DFT results

La₂Be₂GeO₇ (space group P4̄2₁m, No. 113) was studied in r2SCAN, where its La phonon band center equals 141 cm^-1, its Be phonon band center equals 643 cm^-1, its Ge phonon band center equals 306 cm^-1 and its O phonon band center equals 448 cm^-1.

Within r²SCAN+rVV10, Li₂MnBr₆ (space group R3̄, No. 148) is found to have an exfoliation energy normalised by in-plane area of 13.3 meV Å⁻².

CsCl-type CsBr (space group Pm-3m) was studied in optB86b-vdW (remark: without LO-TO splitting), where its maximum zone-center phonon frequency (no LO-TO splitting) equals 76 cm^-1. Experimentally, it has a highest zone-centre phonon of 76.39 cm⁻¹ (measured phonon dispersion).

Within PBEsol, Be2Cd3Se2Te3 (space group Imm2) (at 2 GPa) is found to have a lowest ω_opt(Γ) (< 0 if imaginary) of 20.58 cm^-1.

Within r²SCAN+rVV10, Ba₂MgBiAs (space group Cmc2₁, No. 36) is found to have a pressure derivative of the band gap of 55.4 meV/GPa, a computed V(dE_g/dV) of -1.91 eV, a computed a_V (lowest direct gap) of -1.91 eV and an incompressibility K of 34.4 GPa.

Within r²SCAN+U, Sr₃CaMn₂Ti₂O₁₂ (space group Cmm2, No. 35) is found to have a pressure derivative of the band gap of 25.8 meV/GPa, a computed V(dE_g/dV) of -4.85 eV, a volume scaling exponent of the magnetic moment of 0.43 and an incompressibility K of 188 GPa.

Within r²SCAN+U, Ag₅Cu₃F₁₂ (space group P6̄2m, No. 189) is found to have a computed VBM–CBM gap of 0.00 eV.

Within MGGAC, Sc3CoCu2 (space group P4/mmm) is found to have an electronic density of states near the Fermi level (within about 0.2 eV) of 0.594 states/eV per atom and a largest atomic spin magnetic moment of 1.276 Bohr magnetons.

Lanthanum substituting for hafnium (LaHf) in HfO₂ (space group Pca2₁, No. 29) was studied in r²SCAN with HSE06 band edges, where its ZPL (e⁻ capture at q = 0) equals 5.27 eV, its Franck–Condon shift for electron capture at charge 0 equals 1.21 eV, its mean phonon energy ħω for electron capture at q = 0 equals 53 meV, its lower-bound estimate of the Huang–Rhys parameter S for electron trapping in charge state 0 equals 22.7, its classical barrier for nonradiative electron capture in the 0 charge state equals 3.41 eV and its vertical emission energy for radiative electron capture by the 0 state equals 4.06 eV.

Within r²SCAN+SOC, holes in Hg₂CdTe₃ (space group Cc, No. 9) (remark: The undoped crystal's own electrons and holes change the coefficient by 10 μV/K or more up to 10¹⁹ per cm³ at 300 K, up to 10¹⁹ at 600 K and up to 10²⁰ at 900 K, and the second set's often at heavier doping and lower temperature too. Those values, of which some even have their sign reversed, hang on the gap, and on giving electrons and holes the same relaxation time. r2SCAN can close a real gap. HSE06 gives these bands a gap of 0.18 eV) is found to have a Seebeck coefficient (1e+18 cm⁻³ doping, 300 K) of -24 uV/K, a Seebeck coefficient (1e+19 cm⁻³ doping, 300 K) of 182 uV/K, a Seebeck coefficient (1e+20 cm⁻³ doping, 300 K) of 91 uV/K and a Seebeck coefficient (1e+21 cm⁻³ doping, 300 K) of 28 uV/K.

MnRuO4 (space group I41md) was studied in r²SCAN+U, where its avg. Bader charge (Mn) equals 2.01 e, its avg. Bader charge (Ru) equals 1.99 e and its avg. Bader charge (O) equals -1.00 e.

NiPdSi₂ (space group P2₁/m, No. 11) was studied in r2SCAN, where its resistivity ρ at 300 K equals 16.0 μΩ cm.

CrMn2Co (space group Fm-3m) was studied in r2SCAN, where its C11 equals 170 GPa, its C12 equals 84.3 GPa and its C44 equals 121 GPa.

BiPaNpO6 (space group P3m1) was studied in HSE06, where its E_form equals -3.02 eV/atom.

Na₅TaO₅ (space group C2/c, No. 15) was studied in r2SCAN, where its convex hull distance ΔE_hull equals 0.0 meV per atom, its cohesive energy per atom equals 4.71 eV/atom, its ρ equals 4.09 g/cc and its formation energy per atom including spin-orbit coupling equals -2.203 eV/atom.

Within r2SCAN, Li₂TaNbO₆ (space group R3, No. 146) is found to have a computed a_V (lowest direct gap) of -2.36 eV and an incompressibility K of 124 GPa.

Ge4SSeTe2 (space group R3m) (at 1.5 GPa) was studied in PET-MAD-S 1.6 (machine-learned potential), where its lowest ω_opt(Γ) (< 0 if imaginary) equals 51.03 cm^-1.

Cs₂Ba₂O₃ (space group R3̄m, No. 166) was studied in r2SCAN, where its ρ equals 5.31 g/cc, its formation energy ΔE_cp relative to the most competing phases equals 9 meV per atom and its cohesive energy per atom equals 4.04 eV/atom.

NiIr3 (space group I4/mmm) was studied in r2SCAN, where its (ρλ)_max (worst transport axis) equals 11.8 ×10⁻¹⁶ Ω m² and its spin polarization P of the electric current equals -40 %.

YMnAlS₄ (space group Imma, No. 74) (at 600 K) was studied in r2SCAN, where its heat-carrier mean free path (median) equals 33 nm, its median v_g (heat carriers) equals 3.0 km/s and its median heat-carrier lifetime equals 9.2 ps.

Sc₂SbTe (space group R3̄m, No. 166) (on the lattice of Sc2SbSe) was studied in SOGGA, where its lowest ω_opt(Γ) (< 0 if imaginary) equals 147.0 cm^-1.

the (112̄1) LaPdIn surface (space group P6̄2m, No. 189) (top layer PdIn, then La and, on the other side, top layer 2 Pd, then 2 La) was studied in r2SCAN, where its mean surface excess energy per unit area equals 0.96 J m-2 and its mean direction-averaged surface stress (tensile positive) equals 1.0 N/m.

Within PBEsol, SrCa₅S₂Se₄ (space group C2/m, No. 12) is found to have a harmonic average of the effective mass of holes over crystal directions of 0.435 m₀, a modulus of rigidity (Hill average) of 35.51 GPa, an aggregate Young's modulus Y (VRH) of 87.24 GPa, a maximum phonon frequency at Γ (simulation cell) of 248.5 cm^-1, a mixing enthalpy with respect to Immm Sr₃SSe₂ and Immm Ca₃SSe₂ of 7.730 meV per atom and a Poisson's ratio (Voigt–Reuss–Hill average) of 0.228.

Within r2SCAN, Y₂TeO₆ (space group P2₁/c, No. 14) (at 600 K) is found to have a third-order anharmonic force in classically sampled thermal configurations as a percent of the harmonic force of 19, a % of heat-carrying phonon scattering from 4ph processes of 14 and a percentage of lattice thermal conductivity from wave-like tunnelling of 21.

Within r²SCAN with HSE06 band edges, sulfur substituting for fluorine (SF) in IrF₃ (space group R3̄c, No. 167) is found to have a number of unpaired electrons per defect of charge +1 of 0.00, a number of unpaired electrons per defect of charge 0 of 1 and a number of unpaired electrons per defect of charge -1 of 0.00.

LaY₂Ni₄Al₂ (space group C2/m, No. 12) was studied in r2SCAN, where its absorptive part of the interband relative permittivity at 0.5 eV equals 80, its absorptive part of the interband relative permittivity at 0.75 eV equals 46, its absorptive part of the interband relative permittivity at 1 eV equals 33, its absorptive part of the interband relative permittivity at 1.25 eV equals 28, its absorptive part of the interband relative permittivity at 1.5 eV equals 22 and its absorptive part of the interband relative permittivity at 2 eV equals 17.

Within r²SCAN+rVV10, Rb₂AuTaSe₄ (space group Fddd, No. 70) is found to have an abs(C_Q) for Ta of 262 MHz, a maximum tantalum nuclear quadrupole resonance (NQR) frequency of 55.4 MHz, a V_zz(Se) of 17.1 ×10²¹ V/m² and an EFG asymmetry parameter η at the Se site of 0.36.

Within HSE06, Na₂HfSeO₆ (space group R3̄, No. 148) (on the lattice of Na2HfTeO6) is found to have a computed E_g^dir of 3.260 eV.

Within r²SCAN+rVV10, Cs2CoCrSe4 (space group Fddd) is found to have a largest spin magnetic moment in an atom-centered sphere of 2.28 Bohr magnetons.

Within r²SCAN+rVV10, Sc(0001) on a β-YF3-structured YF₃(001) substrate (remark: this method failed a lab check: a work of adhesion's change between two substrates) is found to have an interfacial work of separation of 1.21 J m-2, a work of adhesion W_ad (at most 2γ_metal) of 1.21 J m-2 and a contact angle of 101 °.

Fm-3m Au(111) on I-42d CuAlSe2(101), fit 3 was studied in r²SCAN+rVV10, where its shortest nearest-neighbour distance across the interface equals 2.50 Å and its interface dipole barrier equals 0.422 eV.

Na₂InGaTe₄ (space group I4̄, No. 82) was studied in PET-OMAD-S (machine-learned potential), where its lowest ω_opt(Γ) (< 0 if imaginary) equals 26.51 cm^-1.